Simulation summary

Compound & Space group & Functional & Incompressibility [GPa] & experiment \\
\hline
lutetium aluminum garnet (Lu3Al5O12) & - & r²SCAN & 194 & bulk modulus 189 GPa (single crystal, from single-crystal elastic constants) \\
rhombohedral Sc2SeTe & R3m, #160 & PET-OMat-S (machine-learned potential) & 68 & - \\
La2MgPdO6 & P21/c & r²SCAN & 153 & - \\
YMgCu4 & F-43m & r²SCAN & 103 & - \\